ReMoB (Fmmm); r²SCAN; mass density 13.78 g/cm3; E_coh 6.76 eV/atom; DOS at E_F 0.56 per eV per atom
TaGa3 (I4/mmm), on the lattice of TaAl3; PBEsol; mean NN distance 2.707 Å; ⟨d_NN⟩ (Ga site, 12-fold coordination) 2.810 Å
zinc blende boron phosphide (F-43m), (111) plane strained biaxially by -4.5%; PBE+D3(BJ); volume 10.8 Å^3/atom; vs expt.: unstrained BP (F-43m): volume 11.68 Å³/atom (diffraction)
(001) α-LiFeO2-type lithium indium oxide surface, 4.6-Å-thick slab; PBEsol; calculated band gap 0.69 eV; vs expt.: bulk LiInO2 (tetragonal, I41/amd): band gap 4.0 eV (powder, UV-vis diffuse reflectance)
NiMn2Y2Si3 (P4/nmm); PBEsol; volume 15.9 Å^3/atom
Fe2Ge2O7 (C2/m); r²SCAN; mass density 4.82 g/cm3; decomposition energy (negative if stable) 76 meV per atom; E_coh 5.04 eV/atom
HgSr3 (Cmcm); r²SCAN; calculated band gap 0.00 eV
ReCsCl4 (C2/c); r²SCAN+rVV10; mass density 4.51 g/cm3; E_coh 3.56 eV/atom
3C-silicon carbide (F-43m), (001) plane strained biaxially by +1%; PBEsol; lowest zone-centre optic mode frequency (negative when imaginary) 774.5 cm-1
CdAg2GeS4 (Pna2_1); a switching path (energies and Berry phases in r²SCAN+rVV10); ideal polarisation reversal field 54.2 MV/cm
MnTiI2Cl2 (P2/m); r²SCAN+U+rVV10; mass density 4.12 g/cm3; decomposition energy (negative if stable) 27 meV per atom
Ga5W2, (100)-oriented film, roughly 14 Å in thickness, outermost Ga sites occupied by Ge; PBEsol; WF 4.57 eV
NbN (niobium mononitride) (P-62m); PBEsol; c-axis resistivity scaling figure of merit (ρ_0λ) 31.82 10⁻¹⁶ Ω m²
Hf2CN (R-3m); PBE; density of electronic states g(E) within roughly 0.2 eV on either side of the Fermi level 0.222 states/eV per atom; ⟨v_F⟩ 9.170 10⁵ m/s
LiMgAlH6 (P321); r²SCAN; incompressibility 48 GPa
CuLiGe (Cmcm); r²SCAN; mass density 5.59 g/cm3; E_coh 3.34 eV/atom; DOS at E_F 0.242 per eV per atom